Crystal, Space group, Functional, Result, measured
PrB2O4Cl, P-1, r2SCAN meta-GGA, electronic dielectric constant 3.25; ε_0 − ε_∞ 6.07; RI 1.80; optical anisotropy Δn 0.055; sub-bandgap reflectance 0.082; electronic contribution to the polarizability 10.9 Å³ per formula unit, -
In2Se2S, C2/m, r2SCAN and r2SCAN+rVV10, electronic dielectric constant 6.89; ε_0 − ε_∞ 5.38; RI 2.62; optical anisotropy Δn 0.313; sub-bandgap reflectance 0.201; electronic contribution to the polarizability 21.4 Å³ per formula unit, -
Ga2V2O7, C2/c, HSE06 hybrid DFT, electronic dielectric constant 4.48; RI 2.12; optical anisotropy Δn 0.261; sub-bandgap reflectance 0.128; electronic contribution to the polarizability 16.8 Å³ per formula unit, -
Cu2C5NH4SCl, Pc, r2SCAN meta-GGA, electronic dielectric constant 4.22; ε_0 − ε_∞ 1.47; RI 2.06; optical anisotropy Δn 0.369; sub-bandgap reflectance 0.119; electronic contribution to the polarizability 21.4 Å³ per formula unit, -
LiInSe2 (lithium selenoindate), Pna21, r2SCANh, electronic dielectric constant 5.08; min. optical phonon freq. (Γ point) 45 cm^-1; maximum phonon frequency ω_max at Γ (with NAC) 357 cm^-1, -
C5H5N2NaO4, P-1, r2SCAN and r2SCAN+rVV10, electronic dielectric constant 2.88; ε_0 − ε_∞ 1.88; RI 1.70; optical anisotropy Δn 0.501; sub-bandgap reflectance 0.067; electronic contribution to the polarizability 16.0 Å³ per formula unit, -
CaSn2N2, R-3m, HSE06 hybrid DFT, electronic dielectric constant 8.25; RI 2.87; optical anisotropy Δn 0.534; sub-bandgap reflectance 0.234; electronic contribution to the polarizability 15.4 Å³ per formula unit, -
MnAg2F6, C2/m, HSE06 hybrid DFT, electronic dielectric constant 3.20; RI 1.79; optical anisotropy Δn 0.039; sub-bandgap reflectance 0.080; electronic contribution to the polarizability 12.3 Å³ per formula unit, -
benitoite-type BaSi4O9, -, HSE06 hybrid DFT, electronic dielectric constant 2.70; RI 1.64; optical anisotropy Δn 0.023; sub-bandgap reflectance 0.059; electronic contribution to the polarizability 14.8 Å³ per formula unit, -
CoCuP2O7, P1, HSE06 hybrid DFT, electronic dielectric constant 3.11; RI 1.76; optical anisotropy Δn 0.086; sub-bandgap reflectance 0.076; electronic contribution to the polarizability 11.9 Å³ per formula unit, -
calcite-type FeBO3, R-3c, r2SCAN+U and HSE06, electronic dielectric constant 4.42; ε_0 − ε_∞ 9.44; RI 2.10; optical anisotropy Δn 0.069; sub-bandgap reflectance 0.126; electronic contribution to the polarizability 5.73 Å³ per formula unit, "refractive index = 2.1 (calcite type, single crystal, at 525 nm)"
Ga(SO4)F, P-1, HSE06 hybrid DFT, electronic dielectric constant 2.55; RI 1.60; optical anisotropy Δn 0.052; sub-bandgap reflectance 0.053; electronic contribution to the polarizability 6.53 Å³ per formula unit, -
FeSnP2O8, P21/m, HSE06 hybrid DFT, electronic dielectric constant 2.94; RI 1.71; optical anisotropy Δn 0.027; sub-bandgap reflectance 0.069; electronic contribution to the polarizability 13.6 Å³ per formula unit, -
GaSe, P-6m2, r2SCAN and r2SCAN+rVV10, electronic dielectric constant 6.86; ε_0 − ε_∞ 2.11; RI 2.62; optical anisotropy Δn 0.332; sub-bandgap reflectance 0.200; electronic contribution to the polarizability 7.74 Å³ per formula unit, "electronic permittivity = 6.73 (ε, in the basal plane, infrared reflectivity), refractive index = 2.993 (at 630 nm, in the basal plane, quoted from Abdullaev 1975), size of the birefringence = 0.34 (hexagonal, P-6m2, approximate)"
monoclinic NiP2, C2/c, r2SCAN meta-GGA, electronic dielectric constant 21.8; ε_0 − ε_∞ 2.21; RI 4.67; optical anisotropy Δn 1.001; sub-bandgap reflectance 0.419; electronic contribution to the polarizability 9.20 Å³ per formula unit, -
CuNd2BaO5, P4/mbm, r2SCAN and HSE06, electronic dielectric constant 4.44; ε_0 − ε_∞ 16.2; RI 2.11; optical anisotropy Δn 0.024; sub-bandgap reflectance 0.127; electronic contribution to the polarizability 16.8 Å³ per formula unit, -
chalcopyrite magnesium silicon nitride, I-42d, r2SCAN meta-GGA, electronic dielectric constant 4.15; min. optical phonon freq. (Γ point) 303 cm^-1; maximum phonon frequency ω_max at Γ (with NAC) 1016 cm^-1, -
olivine-type EuNaGeO4, -, HSE06 hybrid DFT, electronic dielectric constant 3.06; RI 1.75; optical anisotropy Δn 0.057; sub-bandgap reflectance 0.074; electronic contribution to the polarizability 9.76 Å³ per formula unit, -
Li5NBr2, Immm, HSE06 hybrid DFT, electronic dielectric constant 3.37; RI 1.84; optical anisotropy Δn 0.028; sub-bandgap reflectance 0.087; electronic contribution to the polarizability 14.5 Å³ per formula unit, -
AlCuTeSe, Cc, HSE06 hybrid DFT, electronic dielectric constant 7.13; RI 2.67; optical anisotropy Δn 0.008; sub-bandgap reflectance 0.207; electronic contribution to the polarizability 15.6 Å³ per formula unit, -
post-perovskite calcium metastannate, -, HSE06 hybrid DFT, electronic dielectric constant 3.75; RI 1.94; optical anisotropy Δn 0.085; sub-bandgap reflectance 0.102; electronic contribution to the polarizability 6.96 Å³ per formula unit, -
Pd3Mn2O8, C2/m, HSE06 hybrid DFT, electronic dielectric constant 7.21; RI 2.69; optical anisotropy Δn 0.496; sub-bandgap reflectance 0.209; electronic contribution to the polarizability 24.6 Å³ per formula unit, -
LiGeTaO5, C2/c, HSE06 hybrid DFT, electronic dielectric constant 3.49; RI 1.87; optical anisotropy Δn 0.097; sub-bandgap reflectance 0.091; electronic contribution to the polarizability 10.9 Å³ per formula unit, -
VSrF5, C2/c, r2SCAN+U and HSE06, electronic dielectric constant 2.09; ε_0 − ε_∞ 3.85; RI 1.44; optical anisotropy Δn 0.037; sub-bandgap reflectance 0.033; electronic contribution to the polarizability 7.15 Å³ per formula unit, -